DFT results

NiPt6Sn in P4/mmm by DFT (r2SCAN) => Sn 5p orbital occupancy per atom 2.5, mean energy of the filled tin 5p states measured from the Fermi level -5.26 eV
Ba2IrAu in R3m, ε_biax = -1.2% in the (0001) plane by DFT (LDA) => V/N 34.0 A^3/atom
Mg2AgGaTe3Se in Cm, Cm-type order, 50% pairs of dissimilar atoms by hybrid DFT (HSE06) => E_f -0.75 eV per atom
MnP-type NiSi in Pnma, (001) surface plane, terminated by Si over Ni by DFT (r2SCAN) => surface energy γ 1.91 J/m2
Sc3CrAl3Ge2 in P-62m by DFT (r2SCAN) => net spin moment 0.00 Bohr magnetons per atom
amorphous Zn54Mg17In15W14 oxide by r²SCAN with HSE06's shift (remark: a learned potential made the glass) => n at 633 nm 2.029
Ag2HfTeO6 in R3 by DFT (r2SCAN) => formation energy relative to the convex hull 42 meV per atom, cohesive energy E_c 4.72 eV per atom, crystal density 7.37 g/cm^3, SOC-corrected formation energy -1.564 eV per atom
Nb2Mn3Co in R-3m by DFT (r2SCAN) => net spin moment 0.00 Bohr magnetons per atom
NbVO5 in Pnma by DFT (r2SCAN) => m*_DOS (electrons) 1.0 m_0, conduction-band effective DOS at room temperature 2.5e+19 per cm³, CB1–CB2 separation 0.00 eV, effective mass of a hole (m*_h) 2.7 m_0, valence band DOS mass 5.2 m_0, effective density of states in the valence band at room temperature 3e+20 per cm³
Ag2InAlO4 in P-3m1 by DFT (r2SCAN) => one-dimensional r.m.s. amplitude of vibration of silver atoms at 298 K 0.098 angstrom, one-dimensional r.m.s. amplitude of vibration of indium atoms at 298 K 0.073 angstrom, one-dimensional r.m.s. amplitude of vibration of aluminum atoms at 298 K 0.074 angstrom, one-dimensional r.m.s. amplitude of vibration of oxygen atoms at 298 K 0.079 angstrom
MgRu2Sn in Fm-3m by DFT (r2SCAN) => D(E_F) 0.84 per eV per atom
Ca2Al2O5 in Fmmm, point defect V_Al, 8g site at (0.32, 0, 0) by r²SCAN with HSE06 band edges => unpaired-spin count for q = -2 1, unpaired-spin count for q = -3 0.00
γ-GaSe in R3m, at 3 GPa by vdW-DF3-opt1 => V/N 22.5 A^3/atom [expt.: GaSe (P63/mmc) at ambient pressure: volume = 24.24 Å³/atom (diffraction)]
Ta (110) bonded to MgO (110) by r²SCAN+rVV10 (remark: this method failed a lab check: a work of adhesion's change between two substrates) => interfacial cleavage energy 2.28 J/m2, effective work of adhesion min(W_sep, 2γ_metal) 2.28 J/m2, equilibrium contact angle 102 deg
ordered Cd0.4Zn0.6S0.4Se0.6 in Cm, neutral point defect V_Zn (next to 3 S and 1 Se), 30-atom cell, μ_i = μ_i(pure element) by r²SCAN+D3(BJ)-ATM => ΔE_f 4.11 eV
SnV3S6 in P63/mcm by DFT (r2SCAN) => d ln μ/d ln V of the magnetic moment μ 3.07, incompressibility K 51.9 GPa
Mg2Pt5Cu in I4/mmm by DFT (r2SCAN) => mean imaginary dielectric constant ε₂ due to interband transitions at wavelengths of 800 to 2500 nm 34
Sb2Se in P-3m1 by r²SCAN+rVV10 (remark: without LO-TO splitting) => highest Γ-point phonon frequency 190 cm^-1
KFeCl3 in Pnma by r²SCAN+U => elastic stiffness constant C11 32.8 GPa, elastic stiffness constant C12 17.3 GPa, elastic stiffness constant C13 19.7 GPa, elastic stiffness constant C22 52.8 GPa, elastic stiffness constant C23 15.6 GPa, elastic stiffness constant C33 42.3 GPa
a-SiYON (35.1 at.% Si, 2.2 at.% Y, 40.7 at.% O and 21.9 at.% N) by r²SCAN+rVV10 (remark: a learned potential made the glass) => Cahill-Watson-Pohl minimum thermal conductivity at room temperature 1.3 W/m-K, Cahill-Pohl lower limit to the thermal conductivity at high T 1.6 W/m-K, longitudinal sound velocity v_l 7.31 km/s, transverse sound velocity v_t 4.28 km/s
antifluorite K2Te by r²SCAN+rVV10 (remark: without LO-TO splitting) => highest Γ-point phonon frequency 115 cm^-1
C6H4Cu2N4S2 in P21/c by r²SCAN+rVV10 => formation energy relative to the convex hull 268 meV per atom, cohesive energy E_c 4.88 eV per atom, crystal density 2.34 g/cm^3
cubic GeTe (100)/hexagonal InGaO3 (11-20) interface by r²SCAN+rVV10 with HSE06 band edges => valence band discontinuity ΔE_v (positive if higher in GeTe) 3.29 eV, conduction band discontinuity ΔE_c (positive if higher in GeTe) 0.28 eV
TiMoSi2C4 in P3m1 by DFT (r2SCAN) => E_f 0.01 eV per atom